{"formula": "CoFe2O4 (spinel, Fd-3m, 56 atoms per cell, 293 K)", "source": "experimental", "cell volume [Å³]": 588.5}
{"formula": "CuTe (vulcanite, orthorhombic Pmmn, Pmmn, Z = 2)", "source": "experimental", "cell volume [Å³]": 89.87}
{"formula": "K2MgV2O7 (P42/mnm, 48 atoms per cell, diffraction)", "source": "experimental", "cell volume [Å³]": 797.7}
{"formula": "Li2Mn2O4 (tetragonal, I41/amd, Z = 4)", "source": "experimental", "cell volume [Å³]": 293.5}
{"formula": "CuH8C4SClO (P21/c, 64 atoms per cell, 293 K, diffraction)", "source": "experimental", "cell volume [Å³]": 683.7}
{"formula": "Sr2ZnReO6 (I4/m, 20 atoms per cell, diffraction)", "source": "experimental", "cell volume [Å³]": 249.1}
{"formula": "SmRh4B4 (P42/nmc, Z = 2, single crystal, 293 K, single-crystal X-ray diffraction)", "source": "experimental", "cell volume [Å³]": 211.1}
{"formula": "Gd2Mo3O12 (HT-form, tetragonal, P-421m, 34 atoms per cell)", "source": "experimental", "cell volume [Å³]": 583.2}
{"formula": "ThB6 (cP7, Pm-3m, Z = 1)", "source": "experimental", "cell volume [Å³]": 69.93}
{"formula": "KP(HO2)2 (I-42d, Z = 4, powder X-ray diffraction)", "source": "experimental", "cell volume [Å³]": 387.5}
{"formula": "CeO2 (fluorite, Fm-3m, 12 atoms per cell, powder, after six TPR/OSC redox cycles, XRD)", "source": "experimental", "cell volume [Å³]": 158.4}
{"formula": "ErInAu2 (Heusler type, Fm-3m, Z = 4, 298 K, cubic cell doubled relative to CsCl cell)", "source": "experimental", "cell volume [Å³]": 323.4}
{"formula": "BaSi6N8O (Imm2, 32 atoms per cell, single crystal, single-crystal X-ray diffraction)", "source": "experimental", "cell volume [Å³]": 379.4}
{"formula": "BaFe12O19 (magnetoplumbite, M, P63/mmc, Z = 2, 298 K)", "source": "experimental", "cell volume [Å³]": 699.4}
{"formula": "CdSiAs2 (chalcopyrite, I-42d, Z = 4, 298 K)", "source": "experimental", "cell volume [Å³]": 376.8}
{"formula": "YbPo (NaCl type, Fm-3m, 8 atoms per cell, 298 K)", "source": "experimental", "cell volume [Å³]": 280}
{"formula": "H6C5BrN3 (P-1, Z = 2, 293 K, diffraction)", "source": "experimental", "cell volume [Å³]": 344.2}
{"formula": "ReO3 (Pm-3m, Z = 1, diffraction)", "source": "experimental", "cell volume [Å³]": 52.06}
{"formula": "NbCrN (P4/nmm, Z = 2, powder X-ray diffraction)", "source": "experimental", "cell volume [Å³]": 67.53}
{"formula": "ThB6 (CaB6 type, Pm-3m, Z = 1, 298 K, high-temperature X-ray diffraction)", "source": "experimental", "cell volume [Å³]": 69.12}
{"formula": "V8C7 (cubic, ordered carbon vacancies, P4332, 60 atoms per cell)", "source": "experimental", "cell volume [Å³]": 575.9}
{"formula": "BaRu4Sb12 (filled skutterudite, Im-3, Z = 2)", "source": "experimental", "cell volume [Å³]": 808.3}
{"formula": "Cr3C2 (Pnma, 20 atoms per cell, diffraction)", "source": "experimental", "cell volume [Å³]": 144.3}
{"formula": "ErMgSn (I4/mmm, Z = 4, powder X-ray diffraction)", "source": "experimental", "cell volume [Å³]": 297}
{"formula": "MgFe6Ge6 (P6/mmm, 13 atoms per cell, diffraction)", "source": "experimental", "cell volume [Å³]": 178.9}
{"formula": "Os2B3 (hexagonal, P63/mmc, 10 atoms per cell)", "source": "experimental", "cell volume [Å³]": 94.68}
{"formula": "YAu (Pm-3m, 2 atoms per cell, diffraction)", "source": "experimental", "cell volume [Å³]": 45.08}
{"formula": "MgIn2S4 (spinel, Fd-3m, 56 atoms per cell)", "source": "experimental", "cell volume [Å³]": 1232}
{"formula": "ThNi5 (P6/mmm, 6 atoms per cell, diffraction)", "source": "experimental", "cell volume [Å³]": 83.17}
{"formula": "BaNaSbSe3 (P21/c, 24 atoms per cell, 296 K, diffraction)", "source": "experimental", "cell volume [Å³]": 724.3}
{"formula": "K3Na(SO4)2 (glaserite, P-3m1, 14 atoms per cell)", "source": "experimental", "cell volume [Å³]": 204.2}
{"formula": "C6H4O2NBr (P-1, Z = 2, 100 K, diffraction)", "source": "experimental", "cell volume [Å³]": 327.5}